Simulation summary

According to r2SCAN+U, FeVO4H (space group Pmn21, No. 31) has a volume of 9.8 Å³/atom. At the PBE level, CaBe2Ge2-type Ni2NdAs2 shows a volume of 16.9 Å³/atom. In experiments on Ni2NdAs2 (P4/nmm), the volume is 16.15 Å³/atom (diffraction). At the PBE level, Hf4CN3 (space group Pm-3m) shows a volume of 11.9 Å³/atom. According to r2SCAN+U, MnSb2O6 (space group P321, No. 150) has a volume of 11.9 Å³/atom. In the lab, MnSb2O6 (P321) shows a volume of 11.73 Å³/atom (diffraction). At the GFN1-xTB (tight binding) level, rock-salt TiN (space group Fm-3m, No. 225) (-1.2% uniaxial strain along [110]) shows a volume of 9.1 Å³/atom. In the lab, unstrained TiN (Fm-3m) shows a volume of 9.51 Å³/atom (diffraction). At the r2SCAN level, VRh3 (space group Pm-3m) shows a volume of 13.4 Å³/atom. Measurements on it find a volume of 13.66 Å³/atom (diffraction). At the PBEsol level, Li2As (space group Fm-3m, No. 225) shows a volume of 17.9 Å³/atom. According to r2SCAN, Ti8C5 (space group R-3m, No. 166) has a volume of 12.4 Å³/atom. At the r2SCAN level, Zn4Cu2Pt3Pd3 (space group P4/mmm, No. 123) shows a volume of 13.8 Å³/atom. At the r2SCAN+D4 level, La2AlO3N (space group I4mm) shows a volume of 12.9 Å³/atom. According to r2SCAN, cristobalite-type PON (space group I212121, No. 24) (no spin) has a volume of 12.4 Å³/atom. At the r2SCAN level, RhBa2Ge (space group P-6m2, No. 187) shows a volume of 31.8 Å³/atom. At the PBE level, ScGd2B6 (space group P6/mmm, No. 191) shows a volume of 11.6 Å³/atom. According to EAM (force field), Pd2CoFe (space group Fm-3m, No. 225) has a volume of 13.1 Å³/atom. According to r2SCAN, Y3Gd2P4 (space group R-3m, No. 166) has a volume of 25.1 Å³/atom. According to LDA, low cristobalite (SiO2) has a volume of 13.8 Å³/atom. Measurements on it find a volume of 14.40 Å³/atom (338 K, diffraction). According to r2SCAN+rVV10, RhMnGe (space group Pnma, No. 62) has a volume of 14.7 Å³/atom. Experimentally, RhMnGe (Ima2) has a volume of 14.71 Å³/atom (diffraction). According to r2SCAN+rVV10, CaBe2P2 (space group P-3m1) has a volume of 15.9 Å³/atom. According to r2SCAN, Mn3Si (space group P63/mmc, No. 194) has a volume of 12.6 Å³/atom. Experiment gives Mn3Si (Fm-3m) a volume of 11.67 Å³/atom (diffraction). At the PBE level, KTlO2 (space group R-3m) shows a volume of 16.4 Å³/atom. According to MACE-MPA-0 (machine-learned potential), GeSiO4 (space group Cc) has a volume of 16.4 Å³/atom. According to r2SCAN+rVV10, PtAc6I10 (space group P-1) has a volume of 45.6 Å³/atom. At the PET-MAD-S 1.6 (machine-learned potential) level, GaSrGeH (space group P3m1, No. 156) shows a volume of 19.2 Å³/atom. At the r2SCAN+rVV10 level, spinel MgY2Se4 shows a volume of 27.8 Å³/atom. At the r2SCAN+rVV10 level, ScAgSe2 (space group Pnma, No. 62) shows a volume of 21.4 Å³/atom. According to PET-OMAD-S (machine-learned potential), MgAgAs-type SnNiHf has a volume of 18.4 Å³/atom. Experiment gives it a volume of 18.77 Å³/atom (diffraction). According to EAM (force field), Au (space group Fm-3m) (at 3 GPa) has a volume of 16.6 Å³/atom. Experiment gives Au (Fm-3m) at ambient pressure a volume of 16.96 Å³/atom (diffraction). According to PET-MAD-S 1.6+D3(BJ) (machine-learned potential), Li2NaSb (space group Fm-3m, No. 225) (at 7.5 GPa) has a volume of 15.9 Å³/atom. At the PBEsol level, RhNaO2 (space group R-3m, No. 166) shows a volume of 13.2 Å³/atom. According to PBEsol, rock-salt KF has a volume of 18.5 Å³/atom. Measurements on KF (Fm-3m) find a volume of 19.11 Å³/atom (diffraction). According to PBE+D3(BJ), CaCd2P2 (space group P-3m1) has a volume of 21.8 Å³/atom. In the lab, it shows a volume of 22.28 Å³/atom (diffraction). According to PBE, rock-salt KBr (space group Fm-3m, No. 225) has a volume of 37.6 Å³/atom. In experiments on KBr (Fm-3m), the volume is 35.69 Å³/atom (diffraction).